r2SCAN meta-GGA run on Co2Fe3Ni3 (space group Immm) finished: field gradient Vzz (Co) = 1.01 ×10²¹ V/m², field gradient's asymmetry (Co) = 0.88, quadrupole coupling size (Co) = 10.3 MHz, highest NQR line (Co) = 2.02 MHz
r2SCAN meta-GGA run on EuLuPd2 (space group P4/mmm) finished: interband ε2 (0.5 eV) = 49, interband ε2 (0.75 eV) = 40, interband ε2 (1 eV) = 23, interband ε2 (1.25 eV) = 23, interband ε2 (1.5 eV) = 19, interband ε2 (2 eV) = 13
r2SCAN meta-GGA run on Cu2HgMnS4 (space group I-42m) finished: electrons per atom (filled shells, Cu 3d) = 9.6, band centre from the Fermi level (filled shells, Cu 3d) = -2.32 eV, electrons per atom (filled shells, Hg 5d) = 9.9, band centre from the Fermi level (filled shells, Hg 5d) = -6.86 eV, electrons per atom (filled shells, Mn 3d) = 5.3, band centre from the Fermi level (filled shells, Mn 3d) = -2.91 eV
r2SCAN + spin-orbit coupling run on stannite Cu2S4SiZn finished: undoped Seebeck coefficient (a, 900 K) = -633 μV/K, undoped Seebeck coefficient (c, 900 K) = -591 μV/K
HSE06 hybrid DFT run on Bi2O3 (space group P21/c), N on O's site, site 4e at 0.22 0.05 0.34 (remark: further charges may be stable) finished: transition level above valence band (+3/-1) = 1.16 eV, transition level below conduction band (+3/-1) = 2.18 eV
MACE-MPA-0+D3(BJ) (machine-learned potential) run on Ba2SeSr2Te7Ti2 (space group P1) finished: lowest optical phonon at the zone centre (negative if imaginary) = 24.49 cm⁻¹
r2SCAN+D3(BJ) run on SSeW (space group Pm) finished: hole mass (harmonic mean over directions) = 0.747 m_e
MACE-MPA-0 (machine-learned potential) run on GaO4P (space group I-4), +1.5% strain applied along the [110] axis finished: volume = 16.2 Å³/atom; vs observed: unstrained GaO4P (P3121): volume 12.74 Å³/atom (293 K, diffraction)